Simulation summary

r2SCAN+rVV10 gives LiSnBr₃ in R3̄c a density of 3.88 g/cc and a cohesive energy per atom of 3.03 eV/atom. r²SCAN gives Ca₂FeN₂ in C2/m a formation energy from the elements of -0.9 eV/atom. In the lab, La2O3 (C-form, Ia-3) shows an optical gap of 5.6 eV (film, onset of strong absorption, UV absorption edge). GGA-PBEsol gives hexagonal La₂O₃ in P3̄m1 a calculated min. direct gap of 3.883 eV. PBEsol gives Si: silicon with 1 F, 1 Sb and 1 Si added, structure c4d9bf a ΔE vs. initial structure of 1.28 eV. GGA-PBE gives K₃AuSe₂ in R3̄c a density of 3.62 g/cc, a decomposition energy ΔEd (compound minus competing phases) of -62 meV/atom and a cohesive energy per atom of 2.81 eV/atom. Measurements on GaSb (F-43m) find a shear modulus of 34.2 GPa (isotropic average of measured elastic constants), a Young's modulus of 76 GPa (sphalerite), a C11 of 88.5 GPa (single crystal, 298 K, adiabatic), a C12 of 40.4 GPa (cubic, 298 K), a C44 of 43.22 GPa (single crystal, 300 K) and a Poisson's ratio of 0.3 (sphalerite). GGA-PBEsol gives zinc blende GaSb an isotropic shear modulus μ (Hill approximation) of 30.54 GPa, a Young's modulus (Voigt–Reuss–Hill average) of 76.50 GPa, a C11 of 80.21 GPa, a C12 of 37.08 GPa, a C44 of 38.56 GPa and a Poisson's ratio from the Hill-averaged bulk and shear moduli of 0.252. r²SCAN predicts that AcRhIn₅ in P4/mmm has a formation energy from the elements of -0.5 eV/atom. r²SCAN gives HfPtSi in Pnma a density of 13.89 g/cc, a cohesive energy per atom of 6.73 eV/atom and a N(EF) of 0.07 per eV per atom. In the lab, unstrained Ti (P63/mmc) shows a resistivity of 41.7 μΩ cm (298 K, conductivity). GGA-PBEsol predicts that alpha-Ti in P63/mmc (-0.8% biaxial strain in the (0001) plane) has a resistivity ρ at 300 K of 46 μΩ cm. GGA-PBE gives TlSn₂IrS₆ in P6₃/mcm a density of 4.82 g/cc, a decomposition energy ΔEd (compound minus competing phases) of -100 meV/atom and a cohesive energy per atom of 3.91 eV/atom. r2SCAN+rVV10 gives CsCu2ICl2 in P21/m a density of 4.61 g/cc, a decomposition energy ΔEd (compound minus competing phases) of -5 meV/atom and a cohesive energy per atom of 3.27 eV/atom. GGA-PBEsol gives LaCu₂ in P6/mmm a bulk resistivity × MFP, basal plane of 9.510 10⁻¹⁶ Ω m² and a ρλ along the c-axis of 15.88 10⁻¹⁶ Ω m². r2SCANh predicts that NaLa₃ZnO₆ in R3̄c has a calculated smallest direct gap of 4.30 eV and a density of 6.68 g/cc. r2SCAN+U gives NaLaV₂O₆ in P4mm a formation energy from the elements of -2.8 eV/atom. r²SCAN gives Na₂CdSiO₄ in I4̄2m a calculated bandgap energy of 2.6 eV. In experiments on Ca3GeO (Pnma), the volume is 21.12 Å³/atom (diffraction). self-consistent phonons (a learned potential corrected by r2SCAN, on DFT's structure as the potential relaxed it when warm) gives orthorhombic antiperovskite Ca₃GeO in Pnma a SCPH atomic volume at 300 K using an r2SCAN-corrected potential of 21.16 Å³ per atom and an anharmonicity measure σ at 300 K from SCPH with an r2SCAN-corrected potential of 0.22.